1. Tl3Th2PuTe6 (space group No. 12): r2SCAN+rVV10 plasma frequency 1.41 eV, Fermi velocity v_F (rms) 2.59 ×10⁵ m/s, interconnect figure of merit ρλ 65.9 ×10⁻¹⁶ Ω m², lowest free-carrier plasma energy 0.27 eV, ħω_p (max) 1.73 eV, ρ_0λ along the best axis 44.3 ×10⁻¹⁶ Ω m²
2. Ca2YNpN4 (space group No. 10): r2SCAN energy above hull (E_hull) 8 meV atom⁻¹, cohesive energy of the solid 5.56 eV atom⁻¹, mass density 6.47 g/cm3, E_form (SOC) -1.608 eV atom⁻¹
3. PbGe7O16 (space group P2): HSE06 ΔE_f -1.52 eV atom⁻¹
4. Mg(NO3)2(111) (space group No. 205), top layer 3 O, then N3O3, from the bulk band edges: HSE06 surface ionization energy 9.48 eV
5. Sc13Hf15N29 (space group P1): r2SCAN+rVV10 bulk modulus B 249 GPa
6. AcBiV2O8 (space group No. 119): r2SCAN + SOC valence-band spin splitting 51 meV, spin-orbit-induced spin splitting in the conduction band 30 meV
7. CoNi9Ga2 (space group No. 123): r2SCAN minimum Co–Ni interatomic distance 2.46 Å, shortest Ni–Ni bond length 2.46 Å, minimum Ni–Ga interatomic distance 2.49 Å
8. VSi2 on CdZnTe2(001): r2SCAN with HSE06 band edges (remark: this method failed a lab check: a barrier's change between two contacts on one III–V crystal; this method failed a lab check: a barrier's change between two nitrides or other such compounds on Si or Ge) n-type Schottky barrier 0.86 eV
9. SnIrTe4 (space group C2/m): r2SCAN+rVV10 imaginary part of the interband dielectric function at 0.5 eV 26, imaginary part of the interband dielectric function at 0.75 eV 19, imaginary part of the interband dielectric function at 1 eV 17, imaginary part of the interband dielectric function at 1.25 eV 20, imaginary part of the interband dielectric function at 1.5 eV 26, imaginary part of the interband dielectric function at 2 eV 23
10. MnCoIrGe (space group F-43m): r2SCAN bulk modulus B 216 GPa
11. Hf2Mn3Ir (space group R-3m), -1% biaxial strain in the (11-20) plane: r2SCAN (remark: not the ground state) minimum optical phonon frequency ω_min at the Γ point (imaginary modes negative) 101.6 cm^-1
12. Ca6In2NS (space group Fm-3m): r2SCAN+rVV10 elastic tensor component C11 102 GPa, elastic tensor component C12 17.9 GPa, elastic tensor component C44 31.2 GPa
13. LiYSeS (space group No. 160): r2SCAN average volume per atom 21.8 A^3/atom
14. V6RuGa (space group No. 200): r2SCAN plasma frequency 3.31 eV, Fermi velocity v_F (rms) 2.59 ×10⁵ m/s, interconnect figure of merit ρλ 12.2 ×10⁻¹⁶ Ω m²
15. Ti3Mn8In (space group No. 8): r2SCAN In 5p orbital occupancy per atom 2.9, E_F-referenced center of mass of the occupied In 5p partial DOS -3.17 eV
16. Ba2Hf3O8 (space group No. 12), hydrogen interstitial, Δμ at the growth limit of lowest defect ΔH_f: r2SCAN with HSE06 band edges defect formation energy ΔH_D,q (q = +1, E_F = E_V) -2.10 eV, defect formation energy ΔH_D,q (q = -1, E_F = E_V) 5.47 eV
17. gamma-TaON, carbon substituting for oxygen, Wyckoff site 4i, x = 0.36, y = 0, z = 0.79: HSE06 (remark: further charges may be stable) (4+/2−) thermodynamic transition level above the valence band edge 2.07 eV, (4+/2−) thermodynamic transition level below the conduction band edge 1.31 eV
18. Ru7Ge2Si5 (space group No. 123), gallium substituting for silicon (site 2 of 3), doped with 20% gallium: AM05 mean density of states in a window of roughly ±0.4 eV centred on E_F 0.239 states/eV per atom
19. Ag(C6H6)(ClO4) (space group No. 63): r2SCAN+rVV10 average volume per atom 9.8 A^3/atom; vs experiment: volume 10.16 Å³/atom (18 K, diffraction)
20. Sc6WO12 (space group R-3), F on O's site: the study of a defect in HSE06 (with r2SCAN's lattice and size correction) HSE06 donor charge transition level below the conduction band minimum 0.93 eV, distance of the deepest charge transition level from the closer band edge, calculated with HSE06 0.93 eV
21. Ti3WMn2 (space group No. 123): r2SCAN minimum Ti–Mn interatomic distance 2.67 Å, minimum Ti–W interatomic distance 2.72 Å
22. GdHICl (space group No. 186): r2SCAN+rVV10 energy above hull (E_hull) 12 meV atom⁻¹, cohesive energy of the solid 4.07 eV atom⁻¹, mass density 5.67 g/cm3, E_form (SOC) -1.718 eV atom⁻¹
23. rhombohedral LaAlO3(0001) on a hexagonal BeO(0001)A substrate: r2SCAN+rVV10 with HSE06 band edges valence band offset ΔE_v (positive if lower in BeO) -0.480 eV, conduction band offset ΔE_c (positive if lower in BeO) -4.83 eV
24. Rh8Ir (space group No. 139): r2SCAN DOS at E_F with SOC 1.09 per eV per atom, E_coh (SOC) 5.40 eV atom⁻¹
25. MgFeSn (space group No. 129), uudd state: WC (remark: doubtful) total energy with respect to the ferromagnetically initialised state 41.08 meV per Fe atom
26. ScZrAg6 (space group No. 12): r2SCAN magnitude of the Zr quadrupole coupling constant 23.5 MHz, highest zero-field quadrupole resonance frequency of the Zr nuclei 7.05 MHz
27. Sc2Ti4O11 (space group No. 15): r2SCAN ΔE_f -3.46 eV atom⁻¹
28. BaPt2S4 (space group No. 11), 600 K: r2SCAN percentage ratio of third-order to harmonic forces under classical thermal sampling 23, percentage contribution of four-phonon processes to the scattering of heat-carrying phonons 16, tunnelling contribution as a percentage of thermal conductivity 10
29. La2Zn5Ge3 (space group No. 72): r2SCAN Fermi-level DOS projected onto La 5d orbitals (per eV per La atom) 0.42, Fermi-level DOS projected onto La 4f orbitals (per eV per La atom) 0.13, Fermi-level DOS projected onto Zn 3d orbitals (per eV per Zn atom) 0.007, Fermi-level DOS projected onto Ge 4s orbitals (per eV per Ge atom) 0.024, Fermi-level DOS projected onto Ge 4p orbitals (per eV per Ge atom) 0.18
30. TaNb3Cr8 (space group No. 115): PBEsol isotropic aggregate V_P 6.202 km/s, shear sound speed (polycrystalline) 2.820 km/s, Debye temperature from elastic wave velocities 397.6 K
31. Ti4NbRh3 (space group No. 123): r2SCAN (remark: elastically unstable) elastic tensor component C11 197 GPa, elastic tensor component C12 224 GPa, elastic tensor component C13 132 GPa, elastic tensor component C33 270 GPa, elastic tensor component C44 61.9 GPa, elastic tensor component C66 64.0 GPa
32. AgScSe2 (space group No. 164): r2SCANh, of the electrons alone, at long wavelengths birefringence 0.056, n 3.008